Computed values

[r2SCAN+rVV10] Rb2Cr3Se4 (Cm): formation energy = -0.94 eV atom⁻¹
[GGA-PBE] rhombohedral Dy2AuAl6Si4 (R-3m, #166): crystallographic density D_x = 5.15 g/cc, energy relative to competing phases = 7 meV atom⁻¹, density of states at the Fermi energy = 0.24 per eV per atom
[r²SCAN] trigonal Tl2MoO4: atomic volume = 19.8 Å³ per atom [experiment: volume 19.68 Å³/atom (350 K, diffraction)]
[rev-vdW-DF2] CdMnCl4 (C2/m), sheet, 2 layers: energy of cleavage = 0.21 J/m²
[LDA] Au2InSn (P-6m2): density of electronic states g(E) within roughly 0.2 eV on either side of the Fermi level = 0.300 states/eV per atom, mean carrier speed at the Fermi energy = 10.64 10⁵ m/s
[LDA] orthorhombic ordered Sn0.25Si0.75 (Pmn2_1, #31): computed VBM–CBM gap = 0.22 eV
[GW (G₀W₀@PBE)] wurtzite ZnO (P63mc): computed VBM–CBM gap = 1.86 eV [experiment: band gap 3.2 eV (300 K)]
[r²SCAN] trigonal Al2TeO6 (P-31m, #162): net magnetization = 0.00 Bohr magnetons per atom